At the r²SCAN+rVV10 level, Ba3IrN3 in P63/m shows a volume of 22 Å3/atom. At the r2SCAN meta-GGA level, Ni3Se2S in P63/mmc shows an E_form of -0.4 eV atom⁻¹. At the r²SCAN+rVV10 level, hexagonal NaZnP in P6_3/mmc, No. 194 shows a calculated bandgap energy of 1.7 eV. According to PBEsol, Si: silicon with 1 B and 1 C added, in charge state +1, structure 92ebfd has a ΔE vs. initial structure of -2.09 eV. According to r²SCAN+rVV10, InTe in P63/mmc has a solar-weighted absorptance of a planar surface of 52 %, a Q_LSP (−ε′/ε″) at 1064 nm of 0.24, a R(1064 nm) of 46 %, a visible light transmission (VLT) at 10 nm film thickness of 29 % and a reflectance difference between polarizations at 1064 nm of 21 points. According to r2SCAN meta-GGA, monoclinic Pb3GeO5 in P2_1, No. 4 has a volume of 17 Å3/atom. When it is measured, the volume is 16.69 Å³/atom (diffraction). At the r²SCAN+rVV10 level, rhombohedral Y3BiO4Cl4 in R3m, No. 160 shows a density ρ of 4.80 g/cm3, a decomposition energy ΔEd (compound minus competing phases) of 57 meV atom⁻¹ and an E_coh of 5.64 eV atom⁻¹. According to r²SCAN+D4, triclinic LiOH·3H2O in P1, No. 1 has a density ρ of 1.58 g/cm3. According to r2SCAN meta-GGA, tetragonal Ni2GaAl2Ge in P-4m2, No. 115 has a density ρ of 5.91 g/cm3, a decomposition energy ΔEd (compound minus competing phases) of 65 meV atom⁻¹, an E_coh of 4.28 eV atom⁻¹ and a total DOS at the Fermi energy of 0.35 per eV per atom. At the DFT (PBEsol) level, tetragonal In2BAs2Sb in I-4m2, No. 119 shows a volume of 25 Å3/atom. According to DFT (PBEsol), tetragonal BPSe4 in I-4, No. 82 has a density ρ of 4.449 g/cm3, an avg. NN distance rNN of 2.085 Å, a unit-cell parameter a of 5.613 Å, a c lattice constant of 8.475 Å and an average distance from the Se site to its 2 nearest neighbors of 2.150 Å. According to DFT (PBEsol), hexagonal LiLaWH9 in P-6m2, No. 187 has a volume of 8 Å3/atom.